According to DFT-r2SCAN, Zn2Au6Ge [C2/m, no. 12] has an energy above hull of 90 meV/atom, a cohesive energy of 3.08 eV/atom, a states at Fermi level of 0.27 per eV per atom, an unenhanced Sommerfeld coefficient of 5.76 mJ/(mol K²), a density of 14.94 g/cm³ and a formation energy with spin-orbit coupling of -0.046 eV/atom.
At the DFT-r2SCAN level, RuUCd2O8 [Cmmm, no. 65] shows an energy above hull of 93 meV/atom, a cohesive energy of 4.84 eV/atom, a states at Fermi level of 0.20 per eV per atom, an unenhanced Sommerfeld coefficient of 5.5 mJ/(mol K²), a density of 7.20 g/cm³ and a formation energy with spin-orbit coupling of -1.814 eV/atom.
According to DFT-r2SCAN, Zr2IrSi2 [Immm] has an energy above hull of 34 meV/atom, a cohesive energy of 6.65 eV/atom, a states at Fermi level of 0.54 per eV per atom, an unenhanced Sommerfeld coefficient of 6.35 mJ/(mol K²), a density of 8.56 g/cm³ and a formation energy with spin-orbit coupling of -1.078 eV/atom.
According to DFT-r2SCAN, PtNi4Y2As3 [P-4m2, no. 115] has an energy above hull of 78 meV/atom, a cohesive energy of 4.91 eV/atom, a states at Fermi level of 0.65 per eV per atom, an unenhanced Sommerfeld coefficient of 15.4 mJ/(mol K²), a density of 8.71 g/cm³ and a formation energy with spin-orbit coupling of -0.792 eV/atom.
According to DFT-r2SCAN, IrZr6N [P-1, no. 2] has an energy above hull of 74 meV/atom, a cohesive energy of 6.49 eV/atom, a states at Fermi level of 0.53 per eV per atom, an unenhanced Sommerfeld coefficient of 10.08 mJ/(mol K²), a density of 8.08 g/cm³ and a formation energy with spin-orbit coupling of -0.732 eV/atom.
According to DFT-r2SCAN, Pd6Mn2Sb [C2/m, no. 12] has an energy above hull of 72 meV/atom, a cohesive energy of 4.13 eV/atom, a states at Fermi level of 0.56 per eV per atom, an unenhanced Sommerfeld coefficient of 11.79 mJ/(mol K²), a density of 10.3 g/cm³ and a formation energy with spin-orbit coupling of -0.391 eV/atom.
At the DFT-r2SCAN level, AuPtTi [P4/nmm, no. 129] shows an energy above hull of 0.0 meV/atom, a cohesive energy of 5.38 eV/atom, a states at Fermi level of 0.41 per eV per atom, an unenhanced Sommerfeld coefficient of 2.88 mJ/(mol K²), a density of 15.04 g/cm³ and a formation energy with spin-orbit coupling of -0.783 eV/atom.
According to DFT-r2SCAN, PbPd2Y2 [P4/mbm, no. 127] has an energy above hull of 0.0 meV/atom, a cohesive energy of 4.75 eV/atom, a states at Fermi level of 0.51 per eV per atom, an unenhanced Sommerfeld coefficient of 6.00 mJ/(mol K²), a density of 8.85 g/cm³ and a formation energy with spin-orbit coupling of -0.892 eV/atom.
According to DFT-r2SCAN, In3Au4 [I4/mmm, no. 139] has an energy above hull of 65 meV/atom, a cohesive energy of 3.16 eV/atom, a states at Fermi level of 0.27 per eV per atom, an unenhanced Sommerfeld coefficient of 4.41 mJ/(mol K²), a density of 13.22 g/cm³ and a formation energy with spin-orbit coupling of -0.174 eV/atom.
At the DFT-r2SCAN level, Al2RhSc3 [P4/mmm, no. 123] shows an energy above hull of 28 meV/atom, a cohesive energy of 4.79 eV/atom, a states at Fermi level of 0.42 per eV per atom, an unenhanced Sommerfeld coefficient of 6.00 mJ/(mol K²) and a density of 4.40 g/cm³.
At the DFT-r2SCAN level, TaV5C4 [C2/m] shows an energy above hull of 111 meV/atom, a cohesive energy of 6.71 eV/atom, a states at Fermi level of 0.51 per eV per atom, an unenhanced Sommerfeld coefficient of 12.1 mJ/(mol K²), a density of 7.43 g/cm³ and a formation energy with spin-orbit coupling of -0.529 eV/atom.
At the DFT-r2SCAN level, TiTa2Fe3 [P4/mmm] shows an energy above hull of 40 meV/atom, a cohesive energy of 5.87 eV/atom, a states at Fermi level of 0.55 per eV per atom, an unenhanced Sommerfeld coefficient of 7.74 mJ/(mol K²), a density of 11.42 g/cm³ and a formation energy with spin-orbit coupling of -0.111 eV/atom.
According to DFT-r2SCAN, Ga2CoSc2 [C2/m, no. 12] has an energy above hull of 56 meV/atom, a cohesive energy of 4.22 eV/atom, a states at Fermi level of 0.52 per eV per atom, an unenhanced Sommerfeld coefficient of 6.15 mJ/(mol K²) and a density of 5.51 g/cm³.
According to DFT-r2SCAN, Pt4RhV [Cmc21, no. 36] has an energy above hull of 12 meV/atom, a cohesive energy of 5.85 eV/atom, a states at Fermi level of 0.79 per eV per atom, an unenhanced Sommerfeld coefficient of 11.22 mJ/(mol K²), a density of 17.72 g/cm³ and a formation energy with spin-orbit coupling of -0.370 eV/atom.
According to DFT-r2SCAN, HfNbRu2 [Fm-3m] has an energy above hull of 62 meV/atom, a cohesive energy of 6.87 eV/atom, a states at Fermi level of 0.78 per eV per atom, an unenhanced Sommerfeld coefficient of 7.36 mJ/(mol K²), a density of 12.07 g/cm³ and a formation energy with spin-orbit coupling of -0.531 eV/atom.
According to DFT-r2SCAN, HfZrPdAu [P4mm] has an energy above hull of 12 meV/atom, a cohesive energy of 5.53 eV/atom, a states at Fermi level of 0.49 per eV per atom, an unenhanced Sommerfeld coefficient of 4.64 mJ/(mol K²), a density of 12.52 g/cm³ and a formation energy with spin-orbit coupling of -0.645 eV/atom.
According to DFT-r2SCAN, Ga3RuV12 [Pmmm, no. 47] has an energy above hull of 32 meV/atom, a cohesive energy of 4.69 eV/atom, a states at Fermi level of 1.12 per eV per atom, an unenhanced Sommerfeld coefficient of 42.1 mJ/(mol K²) and a density of 7.14 g/cm³.
According to r²SCAN+rVV10, ZrPdBa2Se5 [Cmc21, no. 36] has an energy above hull of 121 meV/atom, a cohesive energy of 4.75 eV/atom, a states at Fermi level of 0.36 per eV per atom, an unenhanced Sommerfeld coefficient of 7.65 mJ/(mol K²) and a density of 5.93 g/cm³.
According to DFT-r2SCAN, Ga5PtU [P4/mmm, no. 123] has an energy above hull of 0.0 meV/atom, a cohesive energy of 4.16 eV/atom, a states at Fermi level of 0.41 per eV per atom, an unenhanced Sommerfeld coefficient of 6.72 mJ/(mol K²), a density of 10.09 g/cm³ and a formation energy with spin-orbit coupling of -0.538 eV/atom. When it is measured, the Sommerfeld coefficient is 56.98 mJ/(mol K²).
According to DFT-r2SCAN, ZnFeSc [Imma, no. 74] has an energy above hull of 91 meV/atom, a cohesive energy of 3.58 eV/atom, a states at Fermi level of 0.64 per eV per atom, an unenhanced Sommerfeld coefficient of 4.50 mJ/(mol K²) and a density of 5.86 g/cm³.
At the DFT-r2SCAN level, GaNiGe [F-43m, no. 216] shows an energy above hull of 30 meV/atom, a cohesive energy of 4.06 eV/atom, a states at Fermi level of 0.33 per eV per atom, an unenhanced Sommerfeld coefficient of 2.34 mJ/(mol K²) and a density of 7.51 g/cm³.
According to DFT-r2SCAN, ZnMn2 [Cmcm, no. 63] has an energy above hull of 18 meV/atom, a cohesive energy of 2.72 eV/atom, a states at Fermi level of 0.56 per eV per atom, an unenhanced Sommerfeld coefficient of 3.93 mJ/(mol K²) and a density of 6.79 g/cm³.
According to r²SCAN+U, Nb2Ti2La3Ba2O15 [P-3c1, no. 165] has an energy above hull of 10 meV/atom, a states at Fermi level of 0.04 per eV per atom, an unenhanced Sommerfeld coefficient of 2.4 mJ/(mol K²) and a density of 6.24 g/cm³.
According to DFT-r2SCAN, Al3Cu4Mg2 [Cmce, no. 64] has an energy above hull of 70 meV/atom, a cohesive energy of 3.48 eV/atom, a states at Fermi level of 0.35 per eV per atom, an unenhanced Sommerfeld coefficient of 7.38 mJ/(mol K²) and a density of 4.71 g/cm³.